Calculated properties

## cubic MnRh<sub>2</sub>Si (Fm-3m)
HSE06 hybrid DFT results
calculated bandgap energy: 0.00 eV

## orthorhombic SrAu<sub>5</sub>Al<sub>2</sub> (Immm)
r2SCAN meta-GGA results
ε<sub>2</sub>^inter(0.5 eV): 65
ε<sub>2</sub>^inter(0.75 eV): 55
ε<sub>2</sub>^inter(1 eV): 46
ε<sub>2</sub>^inter(1.25 eV): 35
ε<sub>2</sub>^inter(1.5 eV): 27
ε<sub>2</sub>^inter(2 eV): 16

## B2 VRu, P = 12 GPa
DFT (PBEsol) results
mean atomic volume: 12.6 Å3/atom
measured: VRu (Pm-3m) at ambient pressure: volume 13.37 Å³/atom (diffraction)

## tetragonal Ca<sub>4</sub>Mg<sub>5</sub>Sc(110) slab (P4/mmm), slab thickness = 5.4 Å
r2SCAN meta-GGA results
γ<sub>surf</sub>: 0.66 J/m^2

## hexagonal Sc<sub>6</sub>AgTe<sub>2</sub> (P-62m)
r2SCAN meta-GGA results
remark: metallic, and in good metals electrons carry most of the heat
B/G ratio: 1.76
speed of sound (longitudinal): 5.06 km/s
transverse sound velocity: 2.88 km/s
v<sub>m</sub>: 3.20 km/s
Debye temp.: 337 K
minimal lattice thermal conductivity (k<sub>min</sub>): 0.75 W/(m·K)

## monoclinic Ba<sub>2</sub>VO<sub>4</sub> (P2<sub>1</sub>/c), 300 K
r²SCAN+U results
isochoric heat capacity Cv: 2.00 MJ/(m³ K)

## ScCoAl4 (Pmma)
r2SCAN meta-GGA results
modulus of elasticity in shear: 76.8 GPa
elastic modulus (E): 187 GPa
Poisson ratio: 0.22
ρ: 3.70 g cm⁻³
modulus of hydrostatic compression: 110 GPa
A^U: 0.24

## monoclinic BaIn<sub>3</sub>Sn<sub>2</sub> (C2/m)
r2SCAN meta-GGA results
mean atomic volume: 31.1 Å3/atom

## triclinic ReClF<sub>3</sub> (P-1)
r²SCAN+rVV10 results
energy above the hull (EAH): 1 meV per atom
cohesive energy of the solid: 4.33 eV/atom
ρ: 5.46 g cm⁻³
formation energy with SOC: -1.919 eV/atom

## orthorhombic In<sub>4</sub>GaSb<sub>5</sub> (Imm2)
DFT (PBEsol) results
lowest Γ-point phonon frequency excluding acoustic modes (imaginary reported as negative): 35.00 cm^-1

## monoclinic Tl<sub>2</sub>AgNpBr<sub>8</sub> (P2/m)
r²SCAN+rVV10 results
mean atomic volume: 33.8 Å3/atom

## Zr4FeNi (I422)
EAM (force field) results
remark: doubtful: it relaxed to a cell whose proportions differ from the given one's by over 8%
mean atomic volume: 17.9 Å3/atom

## tetragonal Hg<sub>3</sub>ZnS<sub>4</sub> (I-42m), temperature: 600, bands: hse06, carriers: electrons, doping: 19
perturbation theory (r²SCAN) results
high-frequency dielectric constant used as input to AMSET: 8.9

## monoclinic Sr<sub>3</sub>Au<sub>3</sub>Ga<sub>8</sub> (C2/m)
r2SCAN meta-GGA results
plasma energy: 3.65 eV
RMS Fermi velocity: 5.94 ×10⁵ m/s
bulk resistivity × electron mean free path: 23.2 ×10⁻¹⁶ Ω m²
smallest principal plasma frequency: 3.09 eV
largest principal plasma frequency: 4.49 eV
resistivity–mean free path product along the best axis: 15.4 ×10⁻¹⁶ Ω m²

## orthorhombic YAsTe (Pnma)
r²SCAN+rVV10 results
N(E<sub>F</sub>) including spin-orbit coupling: 0.21 per eV per atom

## Nd2(HPO3)3·H2O (P21/c)
r2SCAN meta-GGA results
number of electrons in occupied 5d states per Nd atom: 1.1
VBM-referenced center of mass of the occupied Nd 5d partial DOS: -3.03 eV
number of electrons in occupied 1s states per H atom: 0.8
VBM-referenced center of mass of the occupied H 1s partial DOS: -4.24 eV
number of electrons in occupied 3p states per P atom: 1.4
VBM-referenced center of mass of the occupied P 3p partial DOS: -4.84 eV

## triclinic C<sub>8</sub>H<sub>19</sub>N<sub>2</sub>O<sub>2</sub>PS<sub>2</sub> (P-1)
r²SCAN+rVV10 shifted to the HSE06 gap results
n (λ = 589 nm, E at 6° to a): 1.63
refractive index for 589 nm light polarised at an angle of 35° to the b-axis: 1.71
index of refraction at 589 nm for light polarized 24° from the c-axis: 1.79

## tetragonal SrRu<sub>2</sub>BP (I4mm)
r2SCAN meta-GGA results
electric field gradient (EFG) V<sub>zz</sub> at phosphorus nuclei: -0.89 ×10²¹ V/m²
phosphorus electric field gradient (EFG) asymmetry parameter: 0.00

## orthorhombic CaMg<sub>2</sub>WN<sub>4</sub> (Pmn2<sub>1</sub>)
r2SCAN meta-GGA results
ω<sub>LO</sub>,max: 930 cm^-1

## monoclinic Pb<sub>3</sub>Cr<sub>2</sub>(PO<sub>4</sub>)<sub>4</sub> (P2<sub>1</sub>/c)
r²SCAN+U results
mean atomic volume: 13.4 Å3/atom
measured: volume 13.24 Å³/atom (293 K, diffraction)

## monoclinic Fr<sub>2</sub>Rb<sub>3</sub>IO<sub>6</sub> (C2/m)
r2SCAN meta-GGA results
hole effective mass along [101]: 3.8 m_e
hole effective mass along [10−1]: 14 m_e
effective hole mass parallel to b: 26 m_e

## tetragonal Nb<sub>2</sub>RhSi<sub>2</sub> (P4/mbm)
r2SCAN meta-GGA results
closest Si–Si contact distance: 2.36 Å
nearest-neighbour bond length d(Rh–Si): 2.45 Å
nearest-neighbour bond length d(Nb–Si): 2.57 Å

## orthorhombic Ba<sub>2</sub>MoO<sub>5</sub> (Pna2<sub>1</sub>)
r2SCAN meta-GGA results
B/G ratio: 1.78
speed of sound (longitudinal): 4.43 km/s
transverse sound velocity: 2.51 km/s
v<sub>m</sub>: 2.79 km/s
Debye temp.: 334 K
minimal lattice thermal conductivity (k<sub>min</sub>): 0.85 W/(m·K)

## hexagonal YAlCO (P6<sub>3</sub>mc), 600 K
r2SCAN meta-GGA results
lattice thermal conductivity along the a axis: 9.0 W/(m·K)
lattice thermal conductivity κ<sub>l</sub> in the b direction: 9.0 W/(m·K)
κ<sub>lat</sub> (c axis): 8.6 W/(m·K)

## tetragonal Ti<sub>3</sub>Fe<sub>2</sub>Ni (P4/mmm)
r2SCAN meta-GGA results
resistivity × MFP, worst axis: 12.4 ×10⁻¹⁶ Ω m²
spin polarisation of the current: 45 %

## orthorhombic TlBaVO<sub>4</sub> (Pnma)
r2SCAN meta-GGA results
calculated smallest direct band-gap energy E<sub>g</sub>,dir: 4.02 eV
calculated fundamental gap including spin–orbit effects: 3.72 eV

## monoclinic RbCr(C<sub>2</sub>O<sub>4</sub>)<sub>2</sub>·2H<sub>2</sub>O (C2/m)
r²SCAN with spin–orbit coupling results
orbital magnetic moment of chromium with spins along the b axis: -0.027 μ_B

## monoclinic silicon ditelluride (P2<sub>1</sub>/c)
r²SCAN with spin–orbit coupling results
bandgap (r2SCAN, SOC included): 0.91 eV

## Mo2Pd3, (001) film, about 10 Å thick ({100} on the underlying cubic axes)
DFT-LDA results
electronic density of states near the Fermi level (within about 0.2 eV): 0.877 states/eV per atom

## cubic Pd<sub>6</sub>PtAg (Fm-3m)
r2SCAN meta-GGA results
unscreened intraband plasma energy: 6.00 eV
−ε<sub>1</sub>/ε<sub>2</sub> at 633 nm: 0.91
solar absorptance α<sub>s</sub> (opaque): 24 %
VLT (10 nm film): 25 %
average interband contribution to Im(ε) in the 800–2500 nm range: 43

## tetragonal MgCdZn<sub>2</sub>O<sub>4</sub>(100) slab (I-4m2), slab thickness = 11.1 Å
HSEsol results
surface electron affinity (EA): 3.33 eV

## monoclinic Sr<sub>3</sub>AuSn<sub>3</sub> (C2/m)
r2SCAN meta-GGA results
calculated fundamental gap including spin–orbit effects: 0.00 eV